IrTeI (space group P21/m) by r2SCAN+rVV10 -> E<sub>hull</sub> 57 meV/atom, cohesion energy 4.07 eV per atom, ρ<sub>calc</sub> 8.86 g/cc, ΔE<sub>f</sub> with SOC -0.184 eV per atom
ordered Ba<sub>0.5</sub>Sr<sub>0.5</sub>Cl<sub>2</sub> (space group P4/mmm, tetragonal), biaxial ε<sub>∥</sub> = +1.6%, (110) plane by TASK -> theoretical E<sub>g</sub>^dir 7.462 eV
Tl<sub>2</sub>CdBr<sub>8</sub> (space group C2/m, monoclinic) by r2SCAN+rVV10 -> electron band mass 0.41 m_e
FePbF<sub>6</sub> (space group R-3, rhombohedral) by HSE06 -> mean atomic volume 17.1 Å³/atom
silver dicyanamide (space group P3<sub>1</sub>21, trigonal) by r2SCAN+rVV10 -> C11 29.0 GPa, C12 13.6 GPa, C13 18.8 GPa, C33 50.4 GPa, C44 4.1 GPa, C14 -3.7 GPa
KBr<sub>7</sub> (space group Cmcm, orthorhombic) by r2SCAN + spin-orbit coupling -> r2SCAN-calculated gap including spin-orbit effects 1.22 eV
Ag3PO4 (space group Pnma) by PBEsol -> mean atomic volume 13.7 Å³/atom; vs measured: Ag3PO4 (P-43n): volume = 13.68 Å³/atom (diffraction)
C<sub>9</sub>H<sub>17</sub>CoN<sub>6</sub> (space group P-1, triclinic) by r2SCAN+rVV10 -> energy spacing of the two uppermost valence bands 0.00 eV
lithium beryllium phosphate (space group R3, rhombohedral) by r2SCAN -> energy spacing of the two uppermost valence bands 0.01 eV
zinc-blende SiGe (space group F-43m), vacancy of Ge next to a vacancy of Ge, an ordered alloy by HSE06 (remark: v_Ge–v_Ge(-2) can rearrange into a lower defect; a lower state of v_Ge–v_Ge(-2) may be missing; shallow levels aren't counted) -> most negative thermodynamically stable charge state -2 e
Cu<sub>3</sub>Au<sub>2</sub>Sn (space group C2/m, monoclinic), biaxial ε<sub>∥</sub> = -3%, (010) plane by HSE06 -> lowest Γ-point phonon frequency excluding acoustic modes (imaginary reported as negative) 66.40 cm⁻¹
indium(III) phosphide, diffusion of the Ga<sub>In</sub>-V<sub>In</sub> complex, 3- charge state by r2SCAN -> migration barrier for 3D diffusion 2.27 eV, highest transition-state energy among solute hops 2.27 eV
ordered AlP<sub>0.75</sub>Sb<sub>0.25</sub> (space group Amm2, orthorhombic), -1% strain applied along the [100] axis by B1WC (remark: doubtful) -> theoretical E<sub>g</sub> 0.97 eV
InSb<sub>2</sub>Te (space group C2/m, monoclinic) by r2SCAN+rVV10 -> reflectance at 450 nm 74 %, reflectance at 550 nm 73 %, reflectance at 633 nm 75 %, reflectance at 650 nm 75 %
In2AlGaTe4 (space group I-42m) by LDA -> mean atomic volume 28.4 Å³/atom
CaTcF6 (space group P312) by PBEsol -> ΔE<sub>f</sub> -2.68 eV per atom